Calculated properties

Crystal & Symmetry & System & expt. & Theory & Remark & Result \\
\hline
Pt2NbS6 & C2/m & - & - & optB88-vdW & - & density of states within about 0.2 eV of the Fermi energy 0.583 states/eV per atom \\
Ga2NiCl8 & C2/c & - & - & r2SCAN+U+rVV10 & - & ω_max 435 cm^-1; ω_LO,max at Γ 435 cm^-1; mean phonon frequency 187 cm^-1; Debye temperature from the first moment of the phonon density of states 359 K; largest gap in the phonon spectrum 75 cm^-1; zero-point energy 34.8 meV/atom \\
GaIn3F6 & Fmmm & hole transport & - & r2SCAN with spin–orbit coupling & The undoped crystal's own electrons and holes change the coefficient by 10 μV/K or more up to 10¹⁸ per cm³ at 900 K, and the second set's often at heavier doping and lower temperature too. Those values hang on the gap, and on giving electrons and holes the same relaxation time. r2SCAN usually makes a gap too narrow. HSE06 gives these bands a gap of 1.83 eV & thermoelectric power at 900 K and a carrier density of 1e+18 cm⁻³ 691 μV/K; thermoelectric power at 900 K and a carrier density of 1e+19 cm⁻³ 505 μV/K; thermoelectric power at 900 K and a carrier density of 1e+20 cm⁻³ 309 μV/K; thermoelectric power at 900 K and a carrier density of 1e+21 cm⁻³ 134 μV/K \\
langasite-type Ga2Ba3Ge4O14 & - & n-type carriers & - & HSE06 with spin–orbit coupling & - & thermoelectric power at 300 K and a carrier density of 1e+18 cm⁻³ -366 μV/K; thermoelectric power at 300 K and a carrier density of 1e+19 cm⁻³ -179 μV/K; thermoelectric power at 300 K and a carrier density of 1e+20 cm⁻³ -52 μV/K \\
HfCa2OS3 & Immm & - & - & GGA-PBEsol & - & wavenumber of the lowest-lying optical phonon at the Brillouin zone centre (negative if imaginary) -152.6 cm^-1; average electronic part of the relative permittivity 6.483; orientationally averaged refractive index in the long-wavelength limit 2.546 \\
Ru4LaP12 & Im-3 & - & bulk modulus = 172 GPa (powder, high-pressure synchrotron XRD) & r2SCAN0 & - & bulk modulus B_0 191 GPa \\
RaCs2Br4 & I-42d & - & - & r2SCAN+rVV10 & - & n(Cs 5p) per atom summed over filled states 6.0; mean energy of the filled cesium 5p states measured from the valence band edge -6.40 eV; n(Br 4p) per atom summed over filled states 5.8; mean energy of the filled bromine 4p states measured from the valence band edge -0.82 eV \\
Hf3Br2Cl4 & P3m1 & - & - & PET-OMat-S+D3(BJ) (machine-learned potential) & - & volume per atom 22 A^3/atom \\